| Crystal | Space group | Case | lab value | Functional | Remark | net spin moment [μB/atom] |
|---|---|---|---|---|---|---|
| orthorhombic NiPt | Pmmm, #47 | - | Ni0.5Pt0.5 (alloy, Fm-3m): saturation moment per atom = 0.22 μB (average moment per atom) | r2SCAN | - | 0.61 |
| MgAgAs-type ErPdSb | - | - | - | PBEsol+SOC | - | 0.85 |
| rhombohedral TiVMo2O6 | R3, #146 | -2% [0001] uniaxial strain | - | PBEsol | doubtful | 0.10 |
| ZrCo2H4 | Fd-3m | - | - | r2SCAN | - | 0.29 |
| hexagonal CaCoO2 | P63mc, #186 | - | - | r2SCAN+U | - | 0.00 |
| rhombohedral Ti2V5C4N3 | R-3m, #166 | - | - | r2SCAN | - | 0.00 |
| orthorhombic Li2CaRhF8 | Cmmm, #65 | - | - | r2SCAN | - | 0.00 |
| monoclinic La2AgPtO6 | C2/m, #12 | - | - | r2SCAN | - | 0.00 |
| 1T-titanium ditelluride | - | - | - | r2SCAN+D4 | - | 0.00 |
| Ba6Sr21O26 | Fm-3m | - | - | r2SCAN | the magnetic order is undecided | 0.02 |
| tetragonal La5ZnIn4 | P4/mmm, #123 | - | - | r2SCAN | - | 0.00 |
| orthorhombic Al4GeC2 | Pnma, #62 | - | - | r2SCAN | - | 0.00 |
| tetragonal Pd12PtCu3 | P4/mmm, #123 | - | - | r2SCAN | - | 0.18 |
| orthorhombic barium vanadium sulfide | Pnma, #62 | - | - | r2SCAN | - | 0.20 |
| RbCeHgSe3 | Cmcm | - | - | r2SCAN+rVV10 | - | 0.00 |
| orthorhombic Zn7InCrSn3ON11 | Pmn21, #31 | - | - | r2SCAN | - | 0.00 |
| tetragonal Cr4Re | I4/m, #87 | - | - | r2SCAN | - | 0.00 |
| Na2BiPuO6 | R3 | - | - | r2SCAN+U | - | 0.00 |
| monoclinic CrNbSe4 | P2/m, #10 | - | - | r2SCAN+rVV10 | - | 0.00 |
| trigonal MnGe2I6 | P-31m, #162 | - | - | r2SCAN+U+rVV10 | - | 0.00 |
| Zn3InBi3 | P-1 | - | - | r2SCAN+rVV10 | - | 0.00 |
| trigonal Zn2P | P-3m1, #164 | - | - | r2SCAN | - | 0.00 |
| WFe3 | Immm | - | - | r2SCAN | - | 1.55 |
| trigonal tungsten sulfoselenide | P-3m1, #164 | - | - | r2SCAN+rVV10 | - | 0.00 |
| triclinic C22H16Cl2CuN8O8 | P-1, #2 | - | - | r2SCAN+rVV10 | - | 0.02 |
| Mg2MnF6 | P-31m | - | - | r2SCAN+U | - | 0.00 |
| Nb2Ga5 | P4/mbm | - | - | r2SCAN | - | 0.00 |
| hexagonal Ba3LuRuIrO9 | P63mc, #186 | - | - | r2SCAN | - | 0.00 |
| tetragonal Tl2CuCdF6 | I4/mmm, #139 | - | - | r2SCAN | - | 0.00 |
| orthorhombic zinc monoarsenide | Pbca, #61 | - | - | r2SCAN+rVV10 | - | 0.00 |
| orthorhombic Li5NbP3 | Imm2, #44 | - | - | r2SCAN | the magnetic order is undecided | 0.11 |
| orthorhombic perovskite CaCrO3 | - | - | - | r2SCAN | - | 0.00 |